Simulation summary

crystal & space group & case & expt. & theory & remark & result \\
\hline
La$_{2}$AsTe & R-3m & - & - & PET-OMat-S (machine-learned potential) & - & lowest zone-centre optic mode frequency (negative when imaginary) 95.17 cm-1 \\
hafnium niobium carbide HfNb$_{3}$C$_{4}$ & Pm-3m & - & - & HSE06 hybrid DFT & - & DOS within ~0.2 eV of E$_{F}$ 0.293 states/eV per atom \\
BaSrSiSe4 & P21/m & - & - & r2SCAN+rVV10 & - & mean Bader atomic volume of barium 27.9 Å^3; mean Bader atomic volume of strontium 19.5 Å^3; mean Bader atomic volume of silicon 7.8 Å^3; mean Bader atomic volume of selenium 36.8 Å^3 \\
Fr$_{2}$SeO$_{3}$ & P-3m1 & - & - & r2SCAN+rVV10 & - & E(VB) − E(VB−1) 0.05 eV \\
MnFeCo$_{6}$ intermetallic & Amm2 & H$_{\mathrm{i}}$ center & - & r2SCAN meta-GGA & - & E$_{bind}$ (single H interstitial) -0.52 eV; partial atomic volume of a single added H atom 2.6 Å^3 \\
Hf$_{3}$TaSe$_{6}$Te$_{2}$ & P2/m & - & - & r2SCAN+rVV10 & - & DOS within ~0.4 eV of E$_{F}$ 0.282 states/eV per atom \\
θ-CuAl$_{2}$ & I4/mcm & - & bulk modulus 117 GPa (powder, equation of state fit) & rev-vdW-DF2 & - & B$_{0}$ 99 GPa \\
YZrIn2 & P4/mmm & - & - & r2SCAN meta-GGA & - & maximum ρλ over the transport axes 23.5 ×10⁻¹⁶ Ω m² \\
silver lead tin bromide Ag$_{2}$PbSnBr$_{6}$ & R-3 & - & - & r2SCAN+rVV10 & - & ΔE$_{f}$ -0.70 eV atom⁻¹ \\
cubic ZrO$_{2}$(110) with a Hf$_{3}$Si$_{2}$(110) overlayer & - & - & - & r2SCAN+rVV10 & this method failed a lab check: work of separation & work of separation 2.32 J m-2 \\
hexagonal Nd(OH)$_{3}$ & - & - & - & r2SCAN meta-GGA & - & average frequency weighted by the Nd partial VDOS 142 cm-1; average frequency weighted by the O partial VDOS 375 cm-1; average frequency weighted by the H partial VDOS 1583 cm-1 \\
TlIBr$_{4}$ & C2/c & - & - & r2SCAN+rVV10 shifted to the HSE06 gap & - & theoretical absorption threshold measured from the band-gap energy 0.24 eV; energy at which direct absorption first reaches 10 per micrometre 2.24 eV; direct contribution to the absorption coefficient at 589 nm 3.9 per μm; ideal solar cell efficiency η (thickness L = 0.5 μm, direct absorption) 20.4 % \\